First-principles data

| Formula | Space group | Case | expt. | Functional | Remark | Highest Γ-point phonon frequency [cm^-1] |
|---|---|---|---|---|---|---|
| tetragonal NbCr4Al3 | P4/mmm | - | - | PBEsol | without LO-TO splitting | 330 |
| ilmenite-type magnesium metagermanate | - | (10-10)-plane biaxial strain: +1.5% | unstrained MgGeO3 (R-3): highest zone-centre phonon = 719 cm⁻¹ (powder, 293 K, Raman spectroscopy) | r2SCAN | without LO-TO splitting | 701 |
| orthorhombic MgFeGaO4 | Imma | - | - | r2SCAN+U | without LO-TO splitting | 679 |
| NbRhCu4 | F-43m | at 3 GPa | - | PBEsol | without LO-TO splitting | 406 |
| monoclinic MgAuAl4 | C2/m | - | - | r2SCAN | without LO-TO splitting | 336 |
| InGaSe2Te | Cm | - | - | PET-OMat-S+D3(BJ) (machine-learned potential) | without LO-TO splitting | 285 |
| Hg2Zn3Se4Te | R3m | - | - | PBEsol | without LO-TO splitting | 226 |
| tetragonal Mo2Co2PtNi | P4/mmm | constrained to the Fe2Co2PtNi lattice | - | HSE06 | without LO-TO splitting | 304 |
| Pb6S2SeTe3 | C2/m | - | - | PET-MAD-S 1.6 (machine-learned potential) | without LO-TO splitting | 157 |
| orthorhombic CuSbSe | Pnma | - | - | r2SCAN | without LO-TO splitting | 215 |
| hexagonal Ti4GaSn | P-6m2 | - | - | HSE06 | without LO-TO splitting | 318 |
| D019 MoIr3 | - | - | - | PET-MAD-S 1.6 (machine-learned potential) | without LO-TO splitting | 205 |
| triclinic C3H6N8 | P-1 | 0.5 GPa | - | PET-OMAD-S+D3(BJ) (machine-learned potential) | without LO-TO splitting | 3341 |
| SrPt2Cd3 | P6/mmm | - | - | r2SCAN | without LO-TO splitting | 199 |
| tetragonal Ti2Fe3Al | P4/mmm | - | - | PET-OMat-S (machine-learned potential) | without LO-TO splitting | 364 |
| half-Heusler TiIrAs | - | 8 GPa | - | PBEsol | without LO-TO splitting | 276 |
| Al5As4Sb | I-4 | - | - | GFN1-xTB (tight binding) | without LO-TO splitting | 354 |
| Nb5Mn | Cmmm | - | - | HSE06 | without LO-TO splitting | 271 |
| monoclinic Mn3SiS2F6 | C2 | - | - | r2SCAN+U | without LO-TO splitting | 735 |
| trigonal Mg4Bi | P-3m1 | - | - | PBEsol | without LO-TO splitting | 255 |
| monoclinic AgNCO | P2_1/m | -4.5% strain applied along the [100] axis | unstrained AgNCO (P21/m): highest zone-centre phonon = 2152 cm⁻¹ (powder, FT-IR absorption) | rVV10 | without LO-TO splitting | 2162 |
| zinc-blende InP | F-43m | - | highest zone-centre phonon = 306.9 cm⁻¹ (zinc blende (B3), confocal micro-Raman) | Vashishta (force field) | without LO-TO splitting | 320 |
| rhombohedral Hf5Ga2Ge3 | R-3m | - | - | MACE-MPA-0 (machine-learned potential) | without LO-TO splitting | 211 |
| monoclinic H3PO4 (phosphoric acid) | P2_1/c | - | - | r2SCAN+rVV10 | without LO-TO splitting | 3475 |
| tetragonal C5H12S4 | I-4 | - | - | rVV10 | without LO-TO splitting | 3025 |
| tetragonal CaRh2AlSi | I4mm | 5 GPa | - | r2SCAN | without LO-TO splitting | 405 |
| orthorhombic MnPd3Cu4 | Immm | - | - | MACE-MPA-0 (machine-learned potential) | without LO-TO splitting | 217 |
| LaOs2Ga2C | P4/mmm | - | - | LDA | without LO-TO splitting | 564 |
| triclinic C10H8Br2Cl2N2Pt | P-1 | 4 GPa | - | rVV10 | without LO-TO splitting | 3157 |
| hexagonal Cs6K3GaSb4 | P6_3/mmc | - | - | r2SCAN+rVV10 | without LO-TO splitting | 196 |
| cubic LuNi4Au | F-43m | - | - | PET-OMat-S (machine-learned potential) | without LO-TO splitting | 320 |
| tetragonal SrPdAl3 | I4mm | - | - | HISS | without LO-TO splitting | 289 |